Simulation summary

rutile ZnF2 in P42/mnm
functional: revPBE
computed bandgap: 3.62 eV
experimental value: band gap 7.0 eV

Mg2Zn2Te3Se in C2
functional: r2SCAN+rVV10
ΔHf: -0.85 eV per atom

ZrTe2 (zirconium(IV) telluride) in R-3m, external pressure of 1.5 GPa
functional: HSE06+D3(BJ)
remark: without LO-TO splitting
highest Γ-point phonon frequency: 242 cm-1

SrRhIrGe2 in P4/nmm
functional: DFT (r2SCAN)
Sr-site Vzz: 1.94 ×10²¹ V/m²
ηQ(Sr): 0.00
unsigned quadrupole coupling constant (QCC) of Sr: 14.3 MHz
max. NQR freq. (Sr): 2.39 MHz
ηQ(Rh): 0.00

amorphous La45Hf27Si20Al8 oxide
functional: DFT (r2SCAN)
remark: a learned potential made the glass
low-frequency dielectric constant: 16.685

SrTi(PO4)2 in C2/m
functional: DFT (r2SCAN)
energy above hull (E_hull): 0.0 meV/atom
cohesive energy (E_coh): 5.95 eV per atom
mass per unit volume: 3.48 g/cm^3
experimental value: SrTi(PO4)2 (C2/c): density 3.492 g/cm³ (single crystal, 298 K, X-ray density, single-crystal X-ray diffraction)

WCr2PtP in P4/mmm
functional: HSE03
computed bandgap: 0.00 eV

ZnInGaSe3Te in P1
functional: DFT (r2SCAN)
ε(0): 10.4

2H-WS2 in P63/mmc
functional: r2SCAN+rVV10
high-frequency edge of the phonon DOS: 444 cm-1
first moment of the normalized phonon density of states: 284 cm-1
equivalent Debye temperature for the first phonon frequency moment: 545 K
largest phonon band gap: 110 cm-1
zero-point energy: 52.9 meV/atom
mass-specific isochoric heat capacity at 298 K: 0.254 kJ/(kg K)
experimental value: WS2 (2M (monoclinic, 1T' layers), C2/m): Debye temperature 213.4 K (powder, calorimetric, heat capacity)

Ti2WRh in P4/mmm
functional: DFT (r2SCAN)
remark: metallic, and in good metals electrons carry most of the heat
κe (Wiedemann–Franz, 300 K): 49 W/(m K)
ratio of bulk to shear moduli (K/G): 2.60
compressional wave velocity: 5.48 km s⁻¹
S-wave velocity VS: 2.77 km s⁻¹
mean sound speed: 3.10 km s⁻¹
Debye temperature: 372 K
κph,min: 1.0 W/(m K)

AgAl3As2Te2 in P-4m2
functional: PET-OMAD-S (machine-learned potential)
frequency of the lowest Γ-point optical mode (negative values denote imaginary frequencies): 35.86 cm-1

C13H16N2O9 in P21
functional: r2SCAN+rVV10
mh* along b: 18 m_0